DFT results

Al2O3 (Pna21), interstitial Li, in the growth that favours it most / r²SCAN with HSE06 band edges / formation energy with Fermi level in mid gap 0.54 eV
NiVNb (Imma, orthorhombic) / r²SCAN + SOC / spin magnetisation 0.23 T
IrZnSbO6 (P42nm, tetragonal) / r2SCAN / volume 11 Å³ per atom
Ni2GaSe2S (Cc) / r2SCAN / net magnetic moment 0.0 μB per atom
rhombohedral Th3N4(0001)/CaFe2O4-type SrIn2O4(001) / r²SCAN+rVV10 with HSE06 band edges / valence offset (film less substrate) 2.96 eV / conduction offset (film less substrate) 1.71 eV
Mo4Ta (I4/mmm, tetragonal) / r2SCAN / width of hyperbolic range 0.00 eV / mean interband ε2 from 800 to 2500 nm 48
Fm-3m SnTe(110) on P2/c MgWO4(010) / r²SCAN+rVV10 / work of separation 0.308 J/m² / shortest distance across 2.92 Å / interface dipole -0.0668 eV
palmierite-type V2Ba3O8, valence-band holes / r²SCAN + SOC / Seebeck coefficient at 900 K (doping 1e+18 per cm³) 853 μV/K / Seebeck coefficient at 900 K (doping 1e+19 per cm³) 654 μV/K / Seebeck coefficient at 900 K (doping 1e+20 per cm³) 456 μV/K / Seebeck coefficient at 900 K (doping 1e+21 per cm³) 260 μV/K
RbIrH2Cl8 (P-1) / r²SCAN+rVV10 / electron density of states mass 15 m_e / effective density of conduction states at 300 K 1.4e+21 per cm³ / distance to the next conduction band of its spin 0.00 eV / hole mass 6.7 m_e / hole density of states mass 8.5 m_e / effective density of valence states at 300 K 6.2e+20 per cm³
Al2CuLa2 (C2/m, monoclinic) / r2SCAN / shear modulus 21.7 GPa / Young's modulus 55.9 GPa / Poisson ratio 0.29 / density 5.51 g/cm³ / hydrostatic bulk modulus 36.2 GPa / universal anisotropy index 2.4
ScBiO4 (Cmmm, orthorhombic) / HSE06 + SOC / undoped Seebeck coefficient with scattering by density of states (900 K) -1016 μV/K
H14SiC4N2F6 (P-1) / r²SCAN+rVV10 / net magnetic moment 0.0 μB per atom
SrMn(SeO3)2 (P21/c) / r²SCAN+U / shear modulus 18.9 GPa / Young's modulus 48.1 GPa / Poisson ratio 0.27 / density 4.14 g/cm³ / hydrostatic bulk modulus 34.6 GPa / universal anisotropy index 0.64
Mo3WTe2S6 (P-6m2, hexagonal) / r²SCAN+rVV10 / electrons per atom (filled shells, W 5d) 4.9 / electrons per atom (filled shells, Mo 4d) 5.2 / band centre from the Fermi level (filled shells, Mo 4d) -3.80 eV / electrons per atom (filled shells, Te 5s) 1.8 / band centre from the Fermi level (filled shells, Te 5s) -11.72 eV / electrons per atom (filled shells, Te 5p) 4.0
GaBa8N2 (C2/m, monoclinic) / r²SCAN+rVV10 / field gradient Vzz (Ga) 2.35 ×10²¹ V/m² / field gradient's asymmetry (Ga) 0.21 / quadrupole coupling size (Ga) 9.70 MHz / highest NQR line (Ga) 4.89 MHz / field gradient Vzz (N) -0.42 ×10²¹ V/m² / field gradient's asymmetry (N) 0.72
U3LiNa3Se8 (R-3m, rhombohedral) / r²SCAN+rVV10 / net magnetic moment 0.0 μB per atom
Al2IrSr (R3m, rhombohedral), recoil-free γ-ray resonance absorption by iridium-193 / r2SCAN / isomer shift against Ir metal (Ir) 1.05 mm/s
In2Ba3O5F2 (I4/mmm, tetragonal) / r2SCAN / hole mass (in the ab plane) 0.55 m_e
CdI2-type SiS2 (P-3m1), +2.25% shear strain between [0001] and [1-100] / HSE06+D3 / computed band gap 2.2 eV
Pd3Co (P4/nmm, tetragonal) / r²SCAN+rVV10 (remark: doubtful) / largest spin moment on one atom 2.043 μB [observed: Pd3Co (alloy, Fm-3m): ordered moment = 2 μB (for Co, neutron diffuse scattering)]
NiHf2S4 (Cm), holes / r²SCAN + SOC (remark: The undoped crystal's own electrons and holes change the coefficient by 10 μV/K or more up to 10¹⁸ per cm³ at 300 K, up to 10¹⁹ at 600 K and up to 10²⁰ at 900 K, and the second set's often at heavier doping and lower temperature too. Those values, of which some even have their sign reversed, hang on the gap, and on giving electrons and holes the same relaxation time. r2SCAN usually makes a gap too narrow. HSE06 gives these bands a gap of 0.88 eV) / Seebeck coefficient at 300 K (doping 1e+18 per cm³) 402 μV/K / Seebeck coefficient at 300 K (doping 1e+19 per cm³) 233 μV/K / Seebeck coefficient at 300 K (doping 1e+20 per cm³) 88 μV/K / Seebeck coefficient at 300 K (doping 1e+21 per cm³) 49 μV/K
Ga3Ir2Ca2 (C2/m, monoclinic) / r2SCAN / interband ε2 (0.5 eV) 61 / interband ε2 (0.75 eV) 36 / interband ε2 (1 eV) 27 / interband ε2 (1.25 eV) 27 / interband ε2 (1.5 eV) 21 / interband ε2 (2 eV) 14
Pt2Pd3Ba8 (C2/m, monoclinic) / r2SCAN / electrons per atom (filled shells, Ba 5p) 6.0 / band centre from the Fermi level (filled shells, Ba 5p) -14.07 eV / electrons per atom (filled shells, Pd 4d) 9.7 / band centre from the Fermi level (filled shells, Pd 4d) -2.73 eV / electrons per atom (filled shells, Pt 5d) 9.5 / band centre from the Fermi level (filled shells, Pt 5d) -2.76 eV
Pb2CN2Cl2 (C2/m, monoclinic) / PBEsol / formation energy -0.5 eV per atom